Calculated properties

Calculations on the (010) surface of CuAl2Te3I [Cm, No. 8] with HSE06, with the vacuum from r2SCAN+rVV10 yield a surface ionisation energy by HSE06 of 5.52 eV and a surface electron affinity by HSE06 at the most stable face of 3.50 eV.
Experimentally, GeS (Pnma) has a surface electron affinity of 4.11 eV (photoemission ionisation energy minus band gap). Experimentally, GeS (orthorhombic (GeS-type, Pnma)) has a surface ionisation energy of 5.7 eV (photoemission). Calculations on the (100) surface of α-germanium monosulfide (against: water) with HSE06, with the vacuum from r2SCAN+rVV10 yield a surface ionisation energy by HSE06 of 5.11 eV and a surface electron affinity by HSE06 of 3.40 eV.
With HSE06, with the vacuum from r2SCAN+rVV10, we obtain for the (11-20) surface of NbIO6 [R-3, No. 148] a surface ionisation energy by HSE06 of 9.36 eV and a surface electron affinity by HSE06 of 6.12 eV.
Calculations on the (0001) surface of ZnGaAsI [P-3m1] with HSE06, with the vacuum from r2SCAN+rVV10 yield a surface ionisation energy by HSE06 of 4.14 eV and a surface electron affinity by HSE06 of 2.73 eV.